Simulation summary

C34H44 (#2); r2SCAN+D3(BJ) (remark: doubtful: the cell isn't fully relaxed); volume: 8.1 Å³/atom; vs experiment: volume 8.63 Å³/atom (223 K, diffraction)
Sn2In8Mg (#12); r²SCAN; volume: 28.5 Å³/atom
InZnKSe3 (#11); r2SCAN+rVV10; volume: 26.9 Å³/atom
YLiTl2I6 (#225); r²SCAN; volume: 40.9 Å³/atom
Li4GaF7 (F-43m); r²SCAN; volume: 11.5 Å³/atom
Mo3V6Ti (#11); r²SCAN; volume: 14.3 Å³/atom
ZnAu2MgLa (#119); r²SCAN; volume: 21.8 Å³/atom
Sn2TiSSe5 (#156); rev-vdW-DF2; volume: 24.4 Å³/atom
AgNbCl6 (C2/m); r2SCAN+rVV10; volume: 25.0 Å³/atom
potassium hexachloroplumbate (#164); mBEEF; volume: 29.8 Å³/atom
Pd2Sc5 (#72); r²SCAN; volume: 20.9 Å³/atom
Mo6Ta2TiZr (#38); EAM (force field); volume: 16.7 Å³/atom